PBEsol gives tetragonal Fe2B in I4/mcm a density of states within about 0.4 eV of the Fermi energy of 0.875 states/eV per atom, a spin polarization ratio near the Fermi energy of -4.63 % and a largest local magnetic moment (spin contribution) of 1.691 μ_B. When it is measured, the ordered moment is 1.9 μB (tetragonal CuAl2-type, for Fe).

r2SCAN predicts that Au3SbO4 in P-43n, No. 218 has a density of states within about 0.4 eV of the Fermi energy of 0.490 states/eV per atom.

PBEsol predicts that neutral Rh_Ga (site 1 of 3) in Ga3Rh4Hf in P4/mmm, No. 123 (supercell of 32 atoms) has a density of states within about 0.4 eV of the Fermi energy of 0.440 states/eV per atom.

HSE06 predicts that neutral N_i in Al3AgNi2 in P4/mmm, No. 123 (supercell of 24 atoms) has a density of states within about 0.4 eV of the Fermi energy of 0.287 states/eV per atom.

MS-PBEl predicts that PtRuZr2Ge2 in Pmc2_1, No. 26 has a density of states within about 0.4 eV of the Fermi energy of 0.568 states/eV per atom.

HSE06 predicts that neutral Zn_Cu in Zn3Cu2Ca in P6/mmm, No. 191 (supercell of 36 atoms) has a density of states within about 0.4 eV of the Fermi energy of 0.368 states/eV per atom.

revTPSS predicts that AlGa2BP3Sb in P3m1, No. 156 (1/1 superlattice) has a density of states within about 0.4 eV of the Fermi energy of 0.148 states/eV per atom.

HSE06 gives NiCo10Fe in Pmm2, No. 25 (remark: doubtful: the cell isn't fully relaxed) a density of states within about 0.4 eV of the Fermi energy of 0.287 states/eV per atom, a spin polarization ratio near the Fermi energy of -21.65 % and a largest local magnetic moment (spin contribution) of 3.308 μ_B.

optPBE-vdW predicts that SnNiFeO4 in Imma, No. 74 has a density of states within about 0.4 eV of the Fermi energy of 0.512 states/eV per atom, a spin polarization ratio near the Fermi energy of -44.10 % and a largest local magnetic moment (spin contribution) of 3.403 μ_B.

LDA predicts that SnV2O6 in P-31m, No. 162 (opposite spins on successive (11-20) layers) has a density of states within about 0.4 eV of the Fermi energy of 0.340 states/eV per atom and a largest local magnetic moment (spin contribution) of 0.000 μ_B.

PBEsol gives rock-salt AlSb in Fm-3m a density of states within about 0.4 eV of the Fermi energy of 0.492 states/eV per atom and a maximum phonon frequency at Γ (simulation cell) of 213.7 cm⁻¹.

LDA gives Sn3Ge13 in Cm, No. 8 a density of states within about 0.4 eV of the Fermi energy of 0.125 states/eV per atom.

HSE12s+SOC gives Mg_Ca in Al4IrCaSi2 in P4/mmm, No. 123 (sublattice concentration 1/4) a density of states within about 0.4 eV of the Fermi energy of 0.174 states/eV per atom.

HSE06 predicts that NaCoBa2N in P4/mmm, No. 123 has a density of states within about 0.4 eV of the Fermi energy of 0.408 states/eV per atom.

r2SCAN+SOC predicts that neutral Cu_Ca (next to 6 Au and 2 Cu) in CuAu5Ca6 in C2/m, No. 12 (supercell of 36 atoms) has a density of states within about 0.4 eV of the Fermi energy of 0.528 states/eV per atom.

vdW-DF-C09 predicts that WTaS4 in Pmmn, No. 59 has a density of states within about 0.4 eV of the Fermi energy of 0.471 states/eV per atom.

r2SCAN predicts that Ca3WN3 in P63/m has a density of states within about 0.4 eV of the Fermi energy of 0.375 states/eV per atom, a G_Hill of 33.47 GPa, a VRH Young's modulus of 85.28 GPa, a C11 of 88.43 GPa, a C12 of 42.25 GPa and a C13 of 44.74 GPa.

HSE06 gives InAlPt6 in P4/mmm, No. 123 (ordering with P4/mmm symmetry, 33% of pairs unlike) a density of states within about 0.4 eV of the Fermi energy of 0.508 states/eV per atom.

N12 predicts that Ag_Rh (14-fold site) in Rh5Y2As2 in P4/mmm, No. 123 (sublattice concentration 1/20) has a density of states within about 0.4 eV of the Fermi energy of 0.493 states/eV per atom.

r2SCAN predicts that Nb2MgC in R-3m, No. 166 has a density of states within about 0.4 eV of the Fermi energy of 0.549 states/eV per atom.

optPBE-vdW gives neutral Vac_Ga (4-fold site) in Ga7Pt2Sc in I4/mmm, No. 139 (supercell of 30 atoms) a density of states within about 0.4 eV of the Fermi energy of 0.345 states/eV per atom.

r2SCAN predicts that Ga7Pd2Y3 in R-3m, No. 166 has a density of states within about 0.4 eV of the Fermi energy of 0.404 states/eV per atom.

HSE06 predicts that Mg2Ag3In in P-3m1 has a density of states within about 0.4 eV of the Fermi energy of 0.193 states/eV per atom.

HSE06 gives In8RhSc2 in P4/mmm, No. 123 a density of states within about 0.4 eV of the Fermi energy of 0.321 states/eV per atom.

r2SCAN gives neutral Vac_Ca in Ag4LaMg2Ca in R-3m, No. 166 (supercell of 32 atoms) a density of states within about 0.4 eV of the Fermi energy of 0.548 states/eV per atom.

r2SCAN predicts that Mg_Zn in ZnNi4U in F-43m, No. 216 (sublattice concentration 1/4) has a density of states within about 0.4 eV of the Fermi energy of 1.273 states/eV per atom.

LAK predicts that Nb2TiN3 in P-6m2, No. 187 has a density of states within about 0.4 eV of the Fermi energy of 0.349 states/eV per atom.

LDA gives Bi4Zr4Ag3Zn in I4mm, No. 107 a density of states within about 0.4 eV of the Fermi energy of 0.787 states/eV per atom.

HSE12 predicts that neutral H_i in In3Pd2PtY3 in P31m, No. 157 (supercell of 27 atoms) has a density of states within about 0.4 eV of the Fermi energy of 0.470 states/eV per atom.

LDA gives Ag2CoSc3 in Cmmm, No. 65 (-1.2% isotropic strain within the (001) plane) a density of states within about 0.4 eV of the Fermi energy of 0.770 states/eV per atom, an E_strain of 2.025 meV/atom and an average in-plane stress (tensile positive) of -1.246 GPa.

HSE06 gives neutral Vac_Si (4-fold site) in InNi4Ca2Si3 in P-4m2, No. 115 (supercell of 30 atoms) a density of states within about 0.4 eV of the Fermi energy of 0.419 states/eV per atom.

PBEsol gives Ga substituting for Ti in Ti3Pt in Pm-3n (1 in 24) a density of states within about 0.4 eV of the Fermi energy of 1.137 states/eV per atom.